Calculated properties

At the r²SCAN level, Pt6Si2B [P-62m] shows a magnetic moment per atom of 0.00 μB per atom.
At the PBE level, Y2LuB6 [R-3m] shows a volume per atom of 11.8 Å³/atom.
At the r2SCAN+rVV10 level, BeICl [P42/nmc] shows a crystal density of 3.58 g/cm^3, an energy relative to the most stable decomposition products of 34 meV per atom and an energy of cohesion of 3.36 eV per atom.
At the r²SCAN level, CaPd2Si2(102) surface [I4/mmm] shows a specific surface energy of 1.18 J m⁻².
At the r²SCAN level, LaB3O6 [C2/c] shows a crystal density of 4.20 g/cm^3 and an energy of cohesion of 6.93 eV per atom. As measured, it has a density of 4.219 g/cm³ (single crystal, calculated from X-ray cell).
According to r2SCAN+rVV10, PbZrO3 [Pnma] has a magnetic moment per atom of 0.00 μB per atom.
According to PBE0@PBE, B1 CaO (at 4 GPa) has a calculated lowest direct bandgap of 6.745 eV. When CaO (Fm-3m) at ambient pressure is measured, the smallest direct gap is 7.08 eV (assigned to Γ though others put the least direct gap at X, at an unstated temperature).
At the PBEsol level, cubic CdTe (on the lattice of HgTe) (remark: doubtful) shows a static εr of 12.7. As measured, unstrained CdTe (zincblende, F-43m) has a static permittivity of 10.2 (300 K).
According to optB86b-vdW, a 2D form of TiSnSSe3 [Cm] (3 layers) has a cleavage energy of 0.33 J m⁻².
At the r²SCAN level, CsSb(OH)4 [C2] shows an ion-clamped dielectric constant (r²SCAN) of 2.83.
At the r²SCAN level, TiTaNbAl5 [P4/mmm] shows a unit cell dimension a of 3.946 Å, a c-axis length of 8.272 Å, a crystal density of 5.886 g/cm^3 and a mean distance to the closest neighbouring atom of 2.790 Å.
At the HSE (25% exact exchange in Si, 33% in Ge) level, GeSi grown at 900 °C with 50% Si and Ga doping of 10^19.6 cm⁻³ shows an acceptor level above the valence band maximum of 0.0306 eV.
According to r²SCAN, RbAuBr3 [I4/mmm] has a heat of formation of -0.99 eV per atom.
At the PBEsol level, GeSi2O6 [C222] (-0.75% uniaxial strain along [001]) shows a unit cell dimension a of 5.157 Å, a b-axis lattice constant of 9.079 Å, a c-axis length of 5.624 Å, a crystal density of 2.835 g/cm^3, a mean distance to the closest neighbouring atom of 1.630 Å and a shortest Si nearest-neighbour distance of 1.614 Å.
At the r²SCAN level, huntite-type YGa3(BO3)4 [R32] (remark: without LO-TO splitting) shows an ω_max(Γ) of 1328 cm-1. Measurements on it find a highest zone-centre phonon of 1330 cm⁻¹ (powder, IR absorption in KBr).
According to HSE06@PBE, ferroelectric LiTaO3 (+0.75% uniaxial strain along [11-20]) has a calculated band gap of 5.61 eV. Measurements on unstrained LiTaO3 (R3c) find a band gap of 4.7 eV.
According to r2SCAN+U, MnGaO2(OH)2 [Fdd2] has an energy of the lowest non-ferromagnetic order relative to the ferromagnetic state of -9 meV per magnetic atom.
According to r²SCAN, NbAlB4 [P6/mmm] has a calculated band gap of 0.00 eV.
At the PBEsol level, TaRuRhAl [P4mm] shows a volume per atom of 14.4 Å³/atom.
At the r2SCAN, of the electrons alone, at long wavelengths level, SrMg2Sb2 [P-3m1] shows a n_max − n_min of 0.011 and an optical refractive index of 2.912.
According to r2SCAN+U+rVV10, MoCl3 [R-3c] (remark: the magnetic order is undecided) has a largest site-resolved magnetic moment of 2.19 μ_B, a magnetization of 0.39 T and an energy of the lowest non-ferromagnetic order relative to the ferromagnetic state of 0.3 meV per magnetic atom.
At the the RPA on formation and cohesion (on PBEsol's orbitals) level, CsCl-type ScZn shows a RPA formation energy of -0.40 eV per atom and an E_coh (RPA) of 2.75 eV per atom. Experimentally, it has a formation enthalpy of -83 kJ/mol (298 K, high-temperature direct synthesis calorimetry).
According to r²SCAN, LaIrC [P42/mmc] has a heat of formation of -0.56 eV per atom.
At the r2SCAN+rVV10 level, Ba2HfSe4 [I4/mmm] shows a volume per atom of 30.8 Å³/atom.